Computed values

| Compound | Symmetry | Case | experiment | Method | Calculated energy gap [eV] |
|---|---|---|---|---|---|
| calcium metagermanate | R-3, no. 148 | - | - | HSE06 hybrid DFT | 5.78 |
| YScInN3 | Imm2, no. 44 | (010) surface, 4.7 Å thick layer | - | DFT (PBE) | 1.34 |
| GeSSe | P3m1, no. 156 | [0001] axis strained uniaxially by -1% | - | PBEsol+D3 | 0.00 |
| Mn5Be4Ga3 | P4/mmm, no. 123 | - | - | r2SCAN+rVV10 | 0.00 |
| Ba2Cu2ZnSe4 | Fddd, no. 70 | - | - | HSE06 hybrid DFT | 1.59 |
| KLaCu2Sb2 | Pnnm | - | - | DFT-LDA | 0.00 |
| matlockite-type barium fluorobromide | P4/nmm, no. 129 | - | band gap 8.3 eV (excitation spectrum threshold) | HSE06 hybrid DFT | 6.07 |
| BiCdWO4(AsO4) | I-4, no. 82 | - | - | HSE06 hybrid DFT | 4.21 |
| Mg2PI | R-3m, no. 166 | - | - | DFT (PBEsol) | 0.82 |
| BiSbSe2Te | P2/m, no. 10 | - | BiSbSe2Te (alloy, R-3m): band gap 0.16 eV (300 K, onset of infrared transmittance) | HSE06@PBE | 0.69 |
| hcp scandium | P63/mmc, no. 194 | - | band gap 0 eV (a metal, no gap) | AM05 | 0.00 |
| LiBO2 | I-42d | -0.75% biaxial strain in the (001) plane | unstrained LiBO2 (P21/c): optical gap 7.56 eV (vacuum-UV transmission cutoff) | mBJ | 10.29 |
| Na2ThF6 | P321, no. 150 | - | - | r2SCAN meta-GGA | 7.35 |
| YZrSb | P4/nmm | - | - | r2SCAN+rVV10 | 0.00 |
| Bi2CdMnO6 | R3 | - | - | HSE06 hybrid DFT | 2.06 |
| KBe4SbO7 | P3m1, no. 156 | - | - | r2SCAN meta-GGA | 4.02 |